- Ag4 Co1 F7 in P-1: r2SCAN+U main component V_zz of the EFG tensor at Co 17.4 ×10²¹ V/m², asymmetry parameter η of the Co EFG tensor 0.44, magnitude of the Co quadrupole coupling constant 177 MHz, highest Co NQR frequency 37.1 MHz
- HfPd4Zn5 in P4/mmm: PBEsol compression modulus 154 GPa
- Cs1 Ni1 Te3 U1 in Cmcm: r2SCAN+rVV10 Ni 3d contribution to N(E_F) in states per eV per Ni atom 0.56, U 6d contribution to N(E_F) in states per eV per U atom 0.11, U 5f contribution to N(E_F) in states per eV per U atom 0.66, Te 5s contribution to N(E_F) in states per eV per Te atom 0.002, Te 5p contribution to N(E_F) in states per eV per Te atom 0.098
- Ca4Ag3Ge in R-3m, Bi substituting for Ge, 1 in 4: r²SCAN lattice constant a 5.176 Å, c-axis length 25.89 Å, mean dopant-site bond length (CN = 8) 3.261 Å, relative change in volume per atom 1.943 %
- cubic Na2S: r2SCAN+rVV10 G 20 GPa, E 49 GPa
- Fe1 Ni1 Zn1 in I4mm: r²SCAN formation energy -0.08 eV/atom
- Ba2GdNbO6 double perovskite in I4/m, 155Gd Mössbauer resonance: r²SCAN Gd IS (vs. SmPd3 source) 0.44 mm/s, eQV_zz(Gd) -0.01 mm/s, main component V_zz of the EFG tensor at Gd -0.025 ×10²¹ V/m², asymmetry parameter η of the Gd EFG tensor 0.00
- Ir1 Sr3 in P6322: PBEsol elastic stiffness c33 43.47 GPa, elastic stiffness c44 14.62 GPa, ν_VRH 0.266, polycrystalline longitudinal sound velocity 2.884 km s⁻¹, polycrystalline shear wave velocity 1.627 km s⁻¹, Debye temperature from elastic constants 159.4 K
- Heusler Co2HfAl, (111) facet, Hf-terminated, with Co beneath and, on the other side, Co-terminated, with Al beneath: r²SCAN mean E_surf 2.71 J m⁻², azimuthally averaged mean surface stress (tensile > 0) 3.2 N/m
- In1 N2 S1 Zr4 in P-6m2: r²SCAN compression modulus 156 GPa
- α-PbO2-type GeO2 in Pbcn, -0.75% biaxial strain in the (001) plane: r²SCAN lowest Γ-point phonon frequency excluding acoustic modes (imaginary reported as negative) 202.8 cm^-1, relative permittivity ε_r (electronic contribution, averaged over directions) 4.074, long-wavelength refractive index n_∞ averaged over polarisation directions 2.018; vs experimental value: unstrained GeO2 (P42/mnm): electronic permittivity = 4.4 (along c); unstrained GeO2 (quartz, P3121): refractive index = 1.735
- C24H30S2Se4 in P-1: r2SCAN+rVV10 shifted to the HSE06 gap refractive index at 589 nm for light polarized at 35° to b 1.69, index of refraction at 32° to the a-axis for a wavelength of 589 nm 2.11, refractive index (589 nm, 27° from c) 3.73
- Ti in Im-3m: WC calculated band gap 0.00 eV; vs experimental value: band gap = 0 eV (β (bcc), metallic, no gap)
- B1 Ga2 In1 P4 in R3m: r²SCAN cell volume per atom 19.4 Å³/atom
- Cu2 O4 W1 in P-1: r²SCAN mean onsite force constant of the copper atoms 142 N/m, mean onsite force constant of the tungsten atoms 726 N/m, mean onsite force constant of the oxygen atoms 264 N/m
- NiRu2Ga3 in Cmmm: r²SCAN Ni 3d orbital occupancy per atom 8.9, E_F-referenced center of mass of the occupied Ni 3d partial DOS -1.83 eV, Ru 4d orbital occupancy per atom 7.5, E_F-referenced center of mass of the occupied Ru 4d partial DOS -2.37 eV, Ga 4s orbital occupancy per atom 1.0, E_F-referenced center of mass of the occupied Ga 4s partial DOS -7.69 eV
- InN in F-43m, (110) surface, ending in InN over InN: r²SCAN isotropic surface stress f (tensile positive) -0.4 N/m
- Pb3Se2I2 in C2/m: r2SCAN+rVV10 shifted to the HSE06 gap calculated absorption onset energy minus bandgap 0.14 eV, direct absorption onset at α = 10 μm⁻¹ 2.51 eV, direct contribution to the absorption coefficient at 589 nm 2.6 per μm, theoretical maximum power conversion efficiency of a 0.5 μm thick solar cell from direct absorption 24.2 %
- orthorhombic RuGa2 (001)/trigonal La2O2S (0001): r2SCAN+rVV10 interfacial work of separation 0.947 J m⁻², minimum interfacial distance 2.14 Å, interface dipole (ID) 1.53 eV
- amorphous Te74Ge19S7: r2SCAN+rVV10 (remark: a learned potential made the glass; this method failed its lab check; its conductivities tend to be low) Allen–Feldman thermal conductivity κ_AF at T = 100 K 0.116 W/(m K), Allen–Feldman thermal conductivity κ_AF at T = 150 K 0.120 W/(m K), Allen–Feldman thermal conductivity κ_AF at T = 200 K 0.121 W/(m K), Allen–Feldman thermal conductivity κ_AF at T = 250 K 0.122 W/(m K), Allen–Feldman thermal conductivity κ_AF at T = 400 K 0.123 W/(m K), Allen–Feldman thermal conductivity κ_AF at T = 500 K 0.123 W/(m K)
- Br6 Cs1 Pb1 Tm1 in P312: r2SCAN+rVV10 Br 4p orbital occupancy per atom 5.5, mean energy of the filled bromine 4p states measured from the valence band edge -1.47 eV
- CH2N4 in P1: r2SCAN+rVV10 hole effective mass m_h* at 9° to the [110] axis 3.9 m_0, hole effective mass m_h* at 3° to the [101] axis 9.3 m_0, hole effective mass m_h* at 13° to the [1−1−1] axis 11 m_0
- 2H-YCuO2 in P63/mmc, +0.5% biaxial strain in the (0001) plane: TM cell volume per atom 15.4 Å³/atom
- zinc blende InAs in F-43m, Ni interstitial: r2SCAN+rVV10 with HSE06 band edges (remark: further charges may be stable) number of singly occupied orbitals in the +1 charge state 1